Computed values

We ran PBEsol on 3C-SiC (space group F-43m) (-3.6% biaxial strain in the (001) plane, other dimensions held) (remark: doubtful) and found that its reciprocal of the direction-averaged inverse hole effective mass is 0.513 m_0. As measured, unstrained SiC (3C, F-43m) has a hole mass of 0.45 m_e.
We ran PET-OMat-S (machine-learned potential) on a (010)-oriented surface of NbMo (space group Cmmm) (13.6 Å thick film) and found that its specific surface energy is 2.38 J/m2.
When LiMgAgSn (space group F4̄3m) is calculated with PBEsol, the minimum optical phonon frequency ω_min at the Γ point (imaginary modes negative) is 115.2 cm^-1.
We ran r2SCAN+rVV10 on bismuth zinc oxyborate (Bi₂ZnB₂O₇) (space group P4̄2₁m) and found that its B0 is 131 GPa.
We ran PBEsol on AlB2-type hafnium diboride (space group P6/mmm) (remark: without LO-TO splitting) and found that its highest optical phonon frequency at Γ is 825 cm^-1.
When B1 lithium chloride is calculated with LDA (remark: without LO-TO splitting), the highest optical phonon frequency at Γ is 230 cm^-1. In experiments on LiCl (Fm-3m), the highest zone-centre phonon is 201 cm⁻¹ (film, far-infrared transmission).
We ran PBEsol on 2H-CuInO2 (space group P63/mmc) (at 2 GPa) and found that its ΔV/V0 is -1.529 %.
We ran LDA on InFeO₃ (space group R3c) (spin-unpolarized) and found that its mean atomic volume is 9.8 Å³/atom. In experiments on InFeO3 (P63/mmc), the volume is 11.67 Å³/atom (296 K, diffraction).
We ran PBE+D3(BJ) on a two-dimensional (2D) nanosheet of ordered W₀.₅Mo₀.₅Se₂ (space group Pmmn) (layer number N = 1) and found that its cleavage energy is 0.56 J/m2.
When MnScO₃ (space group R3) is calculated with r2SCAN+U, the largest atom-resolved magnetic moment is 4.02 μ_B, the Js is 0.85 T and the E(lowest non-FM order) − E(FM) is 21 meV per magnetic atom. Experiment gives MnScO3 (hexagonal YMnO3 type, P63cm) an ordered moment of 4 μB (for Mn, approximate, neutron diffraction).
We ran the Wannier-Mott model (on r2SCAN's masses and permittivity) on Zn₂In₂N₃F (space group P4̄m2) and found that its Wannier-Mott exciton radius is 60.6 Å and its Wannier-Mott exciton binding energy is 0.017 eV.
When KF3 (space group R-3m) is calculated with r²SCAN, the maximum phonon frequency ω_max at the Gamma point (no NAC) is 476 cm^-1, the Raman shift of the strongest line from 120 to 400 cm⁻¹ is 188 cm^-1, the differential Raman cross-section per unit volume of the most intense peak between 120 and 400 cm⁻¹ is 401.5 10⁻⁹ per cm and steradian, the Raman efficiency summed over all non-longitudinal modes between 120 and 400 cm⁻¹ is 401.5 10⁻⁹ per cm and steradian and the area of the dominant Raman band in the 120–400 cm⁻¹ window normalised to the whole-spectrum area is 47 %.
When AuGaS₂ (space group P3̄m1) is calculated with PET-OMat-S (machine-learned potential), the minimum optical phonon frequency ω_min at the Γ point (imaginary modes negative) is -45.23 cm^-1.
When chalcopyrite copper gallium telluride is calculated with PBEsol (remark: doubtful: differences from other cells or methods may come from unequal k-meshes, smearings or other settings), the average linear thermal expansion coefficient at 300 K is 8.185 ppm/°C and the macroscopic Grüneisen parameter at 300 K is 0.917. Experimentally, it has a linear thermal expansion coefficient of 6.9 10⁻⁶/K.
We ran r²SCAN on TaWMo₂ (space group F4̄3m) and found that its mean atomic volume is 16.2 Å³/atom.
When a sheet of Li3AlGa2S6 (space group C2) (3 layers) is calculated with r2SCAN+D3(BJ)-ATM, the cleavage energy is 0.25 J/m2.
When Mg2NF (space group I41/amd) is calculated with HSE06, the theoretical smallest direct band-gap energy Eg,dir is 3.67 eV.
When TiSiC₂ (space group P4̄m2) (under biaxial strain of -3% in the (110) plane, other dimensions fixed) is calculated with r²SCAN, the theoretical Eg (direct) is 0.453 eV.
When LiNbB₃H (space group Cm) (spin-unpolarized) is calculated with r²SCAN, the volumetric mass density is 4.08 g/cm^3, the cohesive energy (E_coh) is 5.26 eV per atom and the electronic DOS g(EF) is 0.24 per eV per atom.
When potassium arsenide (K₃As) (space group P6₃/mmc) is calculated with r2SCAN+rVV10, the B0 is 15 GPa.
We ran LDA on InAuPdSn (space group P3m1) and found that its electronic density of states near the Fermi level (within about 0.2 eV) is 0.488 states/eV per atom and its average band velocity magnitude at EF is 8.162 10⁵ m/s.
We ran PBEsol on ordered TiPtGe₀.₅Si₀.₅ (space group P4̄m2) ([001]–[110] shear strain: +2.25%) and found that its avg. NN distance rNN is 2.528 Å, its minimum distance from Ti to its nearest neighbors is 2.514 Å and its d_max from Ti to its first coordination shell is 2.582 Å.
When Cs₂PdSb₂ (space group Cmcm) is calculated with HSE06, the theoretical Eg is 1.25 eV.
We ran r²SCAN on LaMg₂Ni₉ (space group R3̄m) and found that its volumetric mass density is 7.39 g/cm^3, its formation energy ΔEcp relative to the most competing phases is 8 meV per atom, its cohesive energy (E_coh) is 4.30 eV per atom and its electronic DOS g(EF) is 0.67 per eV per atom. In the lab, it shows a density of 7.11 g/cm³.